Simulation summary

Crystal & Symmetry & Case & Method & Result & observed \\
\hline
Cs3F5Zn & I4/mcm & - & r2SCAN shifted to the HSE06 gap & refractive index in the long-wavelength limit 1.51; ε_inf 2.27; refractive index n (λ = 589 nm) 1.52; Δn(λ → ∞) 0.002; Δn(589 nm) 0.002; Abbe no. 79 & - \\
InTe & Fm-3m & (111) surface & r2SCAN meta-GGA & electron work function 4.1 eV & - \\
AuSb2U & P4/nmm & +2% equibiaxial strain in (001) & DFT (PBEsol) & unit-cell edge length a 4.433 angstrom; unit cell dimension c 9.457 angstrom; mass density 12.12 g cm⁻³; mean distance to the closest neighbouring atom 3.026 angstrom; shortest U–neighbor distance in the first coordination shell 3.170 angstrom; longest U–neighbour distance in the first coordination sphere 3.255 angstrom & unstrained AuSb2U (P4/nmm): a = 4.375, c = 9.831 Å \\
Ag3LaSe3 & R-3 & - & HSE06 with spin–orbit coupling & S_undoped(900 K) with DOS scattering -948 μV/K & - \\